We ran HSE06 on NiAuPb₂ (P3̄m1, no. 164) and found that its wavenumber of the lowest-lying optical phonon at the Brillouin zone centre (negative if imaginary) is 77.61 1/cm.
When ordered AlAs₀.₂₅Sb₀.₇₅ (P3m1, no. 156) is calculated with PET-OMat-S (machine-learned potential), the wavenumber of the lowest-lying optical phonon at the Brillouin zone centre (negative if imaginary) is 42.16 1/cm, the average lattice thermal conductivity at room temperature is 23.04 W/(m K), the κL (⊥ c, 300 K) is 25.18 W/(m K), the c-axis lattice thermal conductivity at room temperature is 18.75 W/(m K) and the directionally averaged lattice thermal conductivity at room temperature without isotope scattering is 23.38 W/(m K).
When NiSi₂ (Fm3̄m, no. 225) (uniaxial strain ε = +1% along [110]) is calculated with MACE-MPA-0 (machine-learned potential), the wavenumber of the lowest-lying optical phonon at the Brillouin zone centre (negative if imaginary) is 257.5 1/cm.
We ran rVV10 on F (Fmmm) (at 2 GPa) and found that its wavenumber of the lowest-lying optical phonon at the Brillouin zone centre (negative if imaginary) is -62.14 1/cm.
When GaAlNP (P3m1, no. 156) (uniaxial strain ε = -2.25% along [112̄0]) is calculated with PBEsol, the wavenumber of the lowest-lying optical phonon at the Brillouin zone centre (negative if imaginary) is 64.81 1/cm.
We ran r2SCAN on smithsonite (ZnCO₃) and found that its wavenumber of the lowest-lying optical phonon at the Brillouin zone centre (negative if imaginary) is 153.6 1/cm, its average lattice thermal conductivity at room temperature is 5.256 W/(m K), its κL (⊥ c, 300 K) is 5.137 W/(m K), its c-axis lattice thermal conductivity at room temperature is 5.495 W/(m K) and its directionally averaged lattice thermal conductivity at room temperature without isotope scattering is 5.337 W/(m K). In experiments on ZnCO3 (R-3c), the thermal conductivity is 3.31 W/(m K) (polycrystal, 99% dense, 308 K, measured on a machined disk) and the thermal conductivity is 3.43 W/(m K) (polycrystal, 97% dense, 308 K, steady state).
When rhombohedral Sb (R3̄m, no. 166) ((101̄0) in-plane biaxial strain of -3%) is calculated with HSE06, the wavenumber of the lowest-lying optical phonon at the Brillouin zone centre (negative if imaginary) is 99.00 1/cm.
We ran PET-OMat-S (machine-learned potential) on WRuAg₂ (I4̄m2, no. 119) and found that its wavenumber of the lowest-lying optical phonon at the Brillouin zone centre (negative if imaginary) is 70.54 1/cm.
We ran PBEsol on NaRb₂TlBr₆ (R3̄, no. 148) and found that its wavenumber of the lowest-lying optical phonon at the Brillouin zone centre (negative if imaginary) is 14.74 1/cm, its average high-frequency dielectric constant is 3.797 and its directionally averaged long-wavelength refractive index is 1.949.
We ran r2SCAN on LaMnCo₂ (R3̄m, no. 166) and found that its wavenumber of the lowest-lying optical phonon at the Brillouin zone centre (negative if imaginary) is -119.2 1/cm.
When CoTeI (Pmmn, no. 59) (uniaxial strain ε = +0.8% along [100]) is calculated with rVV10, the wavenumber of the lowest-lying optical phonon at the Brillouin zone centre (negative if imaginary) is 51.35 1/cm.
We ran N12 on L10 AuCu (uniaxial strain ε = -1.6% along [001]) and found that its wavenumber of the lowest-lying optical phonon at the Brillouin zone centre (negative if imaginary) is 163.5 1/cm.
We ran PBEsol on ordered Sr₀.₅Ca₀.₅BiO₃ (R3, no. 146) and found that its wavenumber of the lowest-lying optical phonon at the Brillouin zone centre (negative if imaginary) is 93.64 1/cm, its average high-frequency dielectric constant is 5.138, its directionally averaged long-wavelength refractive index is 2.267 and its extraordinary minus ordinary refractive index is 0.005.
When ordered Ga₀.₇₅Al₀.₂₅N (R3m, no. 160) (uniaxial strain ε = -0.8% along [112̄0]) is calculated with r2SCAN, the wavenumber of the lowest-lying optical phonon at the Brillouin zone centre (negative if imaginary) is 106.7 1/cm.
We ran PET-MAD-S 1.6 (machine-learned potential) on Ta2ZrCN2 (P3m1) and found that its wavenumber of the lowest-lying optical phonon at the Brillouin zone centre (negative if imaginary) is 91.47 1/cm.
When K3AgTe (P63/m) is calculated with SevenNet-l3i5 (machine-learned potential), the wavenumber of the lowest-lying optical phonon at the Brillouin zone centre (negative if imaginary) is -26.91 1/cm.